DFT (r2SCAN) run on orthorhombic RbXeF5 [Cmc2_1, #36] finished: density = 3.46 g/cm^3, energy relative to competing phases = 42 meV/atom, cohesive energy (E_coh) = 2.11 eV atom⁻¹
r²SCAN with spin-orbit coupling run on triclinic CuZnGeSi2As5 [P1, #1] finished: conduction-band-edge spin splitting calculated with r²SCAN = 5 meV, Rashba parameter at the conduction band minimum (r2SCAN) = 0.15 eV Å, r²SCAN single-axis weight of the spin polarisation at the bottom of the conduction band = 55 %, r2SCAN overall share of conduction-band-edge spins along a single axis = 55 %, r2SCAN VBM valley splitting = 0.000 meV
DFT (r2SCAN) run on TaSTe, two-dimensional (2D) nanosheet, bilayer, parallel stacking, S over Ta finished: average DOS within approximately ±0.2 eV of the Fermi level = 0.702 states/eV per atom
PET-OMAD-S (machine-learned potential) run on tetragonal HfNi2Si2 [I4/mmm, #139] finished: volume per atom = 13.3 Å³ per atom
DFT (PBE) run on trigonal Ta3ReRu2 [P-3m1, #164] finished: density = 15.98 g/cm^3, energy relative to competing phases = 12 meV/atom, cohesive energy (E_coh) = 7.96 eV atom⁻¹, Fermi-level density of states = 1.11 per eV per atom
PBEsol+DMFT at 600 K, paramagnetic run on monoclinic Na2FeRuO4 [P2/m, #10], double counting: following, kelvin: 600 finished: DMFT band gap in the paramagnetic phase = 0.0 eV, largest long-lived local moment along one axis in paramagnetic DMFT = 4.7 μB, largest instantaneous local magnetic moment along one axis from DMFT = 4.77 μB
PBE0@PBE run on LiZnN [F-43m], -1.5% biaxial strain in the (111) plane finished: calculated band gap Eg = 2.63 eV [experiment: unstrained LiZnN (F-43m): band gap 1.91 eV (at an unstated temperature)]
DFT (r2SCAN) run on LiCePd6 [Fm-3m] finished: volume per atom = 16.1 Å³ per atom
hybrid DFT (HSE06) run on rhombohedral TlSbSe2 [R3m, #160] finished: calculated direct band gap = 0.36 eV [experiment: TlSbSe2 (monoclinic, P21): band gap 0.82 eV (single crystal)]
DFT (PBEsol) run on rhombohedral LiScS2 [R-3m, #166], at p = 4 GPa finished: hole conductivity effective mass (directional harmonic mean) = 0.619 m_0
r²SCAN+rVV10 run on hexagonal Cs3Li2SnAs3 [P-62m, #189] finished: density = 4.24 g/cm^3, energy relative to competing phases = 43 meV/atom, cohesive energy (E_coh) = 2.65 eV atom⁻¹
DFT (PBEsol) run on FeTe2, (010)-oriented slab, thickness: approx. 9 Å finished: calculated band gap Eg = 0.00 eV
r²SCAN+U run on monoclinic LiVP2O7 [P2_1, #4] finished: density = 2.96 g/cm^3, energy relative to competing phases = -24 meV/atom
r²SCAN+U run on tetragonal Na2MnCl4 [P4_2/mmc, #131] finished: ΔHf = -1.88 eV atom⁻¹
hybrid DFT (HSE06) run on cubic CsLi2AcF6 [Fm-3m, #225] finished: calculated direct band gap = 7.61 eV, calculated band gap with SOC = 7.33 eV
DFT (PBEsol) run on B1 SrO, -1% (111) biaxial strain finished: frequency of the lowest Γ-point optical mode (negative values denote imaginary frequencies) = 213.3 cm-1